Q: What does r²SCAN+U give for trigonal YFeTeO<sub>6</sub> (#163)?
A: The elastic shear modulus is 74.4 GPa, the E-modulus is 193 GPa, the Poisson's coefficient ν is 0.29, the density ρ is 5.46 g/cm³, the bulk modulus is 151 GPa and the universal anisotropy factor A<sub>U</sub> is 0.53.

Task: estimate the r²SCAN+rVV10 result for InSe (Pmmn).
Answer: elastic shear modulus 19.1 GPa, E-modulus 49.8 GPa, Poisson's coefficient ν 0.30, density ρ 5.87 g/cm³, bulk modulus 41.9 GPa and universal anisotropy factor A<sub>U</sub> 0.31
In experiments on InSe (3-layer polytype, R3m), the bulk modulus is 24 GPa (single crystal, single-crystal X-ray diffraction under pressure). In experiments on InSe (phase not stated), the density is 5.55 g/cm³.

Task: estimate the r²SCAN result for tetragonal NbRuPtZn (#119).
Answer: elastic shear modulus 81.9 GPa, E-modulus 220 GPa, Poisson's coefficient ν 0.34, density ρ 12.6 g/cm³, bulk modulus 233 GPa and universal anisotropy factor A<sub>U</sub> 1.4

Q: What does r²SCAN give for monoclinic CaZn<sub>2</sub>Sn<sub>2</sub> (#12)?
A: The elastic shear modulus is 30.1 GPa, the E-modulus is 76.4 GPa, the Poisson's coefficient ν is 0.27, the density ρ is 5.78 g/cm³, the bulk modulus is 54.9 GPa and the universal anisotropy factor A<sub>U</sub> is 0.68.

Task: estimate the r²SCAN result for monoclinic BaCa(CO<sub>3</sub>)<sub>2</sub> (#11).
Answer: elastic shear modulus 30 GPa and E-modulus 77 GPa

Q: What does r²SCAN+U give for monoclinic BaNi(SO<sub>4</sub>)<sub>2</sub> (#12)?
A: The elastic shear modulus is 31.9 GPa, the E-modulus is 80.6 GPa, the Poisson's coefficient ν is 0.27, the density ρ is 3.93 g/cm³, the bulk modulus is 48.2 GPa and the universal anisotropy factor A<sub>U</sub> is 0.97.

Task: estimate the r²SCAN result for rhombohedral YZr<sub>3</sub>Co<sub>8</sub> (#160).
Answer: elastic shear modulus 68.2 GPa, E-modulus 178 GPa, Poisson's coefficient ν 0.30, density ρ 8.09 g/cm³, bulk modulus 151 GPa and universal anisotropy factor A<sub>U</sub> 0.30

Task: estimate the r²SCAN result for tetragonal MnFe<sub>2</sub>Co (#139).
Answer: elastic shear modulus 85 GPa and E-modulus 216 GPa

Task: estimate the r²SCAN result for cubic VMo (#221).
Answer: elastic shear modulus 65.9 GPa, E-modulus 181 GPa, Poisson's coefficient ν 0.37, density ρ 8.54 g/cm³, bulk modulus 239 GPa and universal anisotropy factor A<sub>U</sub> 1.4

Task: estimate the r²SCAN+rVV10 result for rhombohedral BaIn<sub>2</sub>Sb<sub>2</sub> (#166).
Answer: elastic shear modulus 22.8 GPa, E-modulus 57.6 GPa, Poisson's coefficient ν 0.26, density ρ 5.74 g/cm³, bulk modulus 40.0 GPa and universal anisotropy factor A<sub>U</sub> 1.2

Q: What does r²SCAN give for hexagonal LiGaGe (#186)?
A: The elastic shear modulus is 47 GPa and the E-modulus is 113 GPa.

Q: What does r²SCAN give for monoclinic Ca<sub>3</sub>SiO<sub>4</sub>Cl<sub>2</sub> (#14)?
A: The elastic shear modulus is 30.0 GPa, the E-modulus is 73.6 GPa, the Poisson's coefficient ν is 0.23, the density ρ is 2.73 g/cm³, the bulk modulus is 42.5 GPa and the universal anisotropy factor A<sub>U</sub> is 0.44.

Task: estimate the r²SCAN+rVV10 result for triclinic C<sub>4</sub>H<sub>8</sub>AsOPS<sub>2</sub> (#2).
Answer: elastic shear modulus 8.2 GPa, E-modulus 20.8 GPa, Poisson's coefficient ν 0.26, density ρ 2.11 g/cm³, bulk modulus 14.5 GPa and universal anisotropy factor A<sub>U</sub> 1.9

Q: What does r²SCAN+rVV10 give for NbSe2 (P63/mmc)?
A: The elastic shear modulus is 29.0 GPa, the E-modulus is 71.4 GPa, the Poisson's coefficient ν is 0.23, the density ρ is 6.30 g/cm³, the bulk modulus is 36.4 GPa and the universal anisotropy factor A<sub>U</sub> is 2.5.
When NbSe2 (hexagonal, P63/mmc) is measured, the density is 6.3 g/cm³ (298 K).

Q: What does r²SCAN give for orthorhombic Hf<sub>4</sub>MnN<sub>2</sub> (#63)?
A: The elastic shear modulus is 124 GPa and the E-modulus is 301 GPa.

Task: estimate the r²SCAN result for orthorhombic Ta<sub>2</sub>NiP (#38).
Answer: elastic shear modulus 114 GPa, E-modulus 297 GPa, Poisson's coefficient ν 0.30, density ρ 13.2 g/cm³, bulk modulus 246 GPa and universal anisotropy factor A<sub>U</sub> 0.39

Q: What does r²SCAN give for monoclinic Ca<sub>2</sub>Pt<sub>2</sub>In<sub>3</sub>Ga (#8)?
A: The elastic shear modulus is 33.5 GPa, the E-modulus is 87.4 GPa, the Poisson's coefficient ν is 0.30, the density ρ is 8.44 g/cm³, the bulk modulus is 72.9 GPa and the universal anisotropy factor A<sub>U</sub> is 0.82.

Task: estimate the r²SCAN result for rhombohedral VSb<sub>6</sub>O<sub>12</sub> (#148).
Answer: elastic shear modulus 13 GPa and E-modulus 33 GPa

Task: estimate the r²SCAN result for tetragonal CaMg<sub>2</sub>MnSe<sub>4</sub> (#139).
Answer: elastic shear modulus 40.1 GPa, E-modulus 99.2 GPa, Poisson's coefficient ν 0.24, density ρ 4.36 g/cm³, bulk modulus 62.5 GPa and universal anisotropy factor A<sub>U</sub> 0.04

Task: estimate the r²SCAN result for rhombohedral Y<sub>2</sub>Ir<sub>5</sub>B<sub>2</sub> (#166).
Answer: elastic shear modulus 103 GPa, E-modulus 269 GPa, Poisson's coefficient ν 0.31, density ρ 14.3 g/cm³, bulk modulus 231 GPa and universal anisotropy factor A<sub>U</sub> 0.29

Q: What does r²SCAN give for hexagonal LaPd<sub>6</sub>As<sub>4</sub> (#187)?
A: The elastic shear modulus is 28.1 GPa, the E-modulus is 78.7 GPa, the Poisson's coefficient ν is 0.40, the density ρ is 9.38 g/cm³, the bulk modulus is 133 GPa and the universal anisotropy factor A<sub>U</sub> is 0.26.

Q: What does r²SCAN give for tetragonal TlNb<sub>4</sub>O<sub>5</sub>F (#123)?
A: The elastic shear modulus is 91 GPa and the E-modulus is 231 GPa.

Task: estimate the r²SCAN result for orthorhombic LaAuZn<sub>2</sub> (#63).
Answer: elastic shear modulus 26.3 GPa, E-modulus 71.4 GPa, Poisson's coefficient ν 0.35, density ρ 9.43 g/cm³, bulk modulus 80.7 GPa and universal anisotropy factor A<sub>U</sub> 0.99

Task: estimate the r²SCAN result for cubic ScPdGa<sub>3</sub> (#221).
Answer: elastic shear modulus 49.5 GPa, E-modulus 129 GPa, Poisson's coefficient ν 0.30, density ρ 7.23 g/cm³, bulk modulus 110 GPa and universal anisotropy factor A<sub>U</sub> 0.06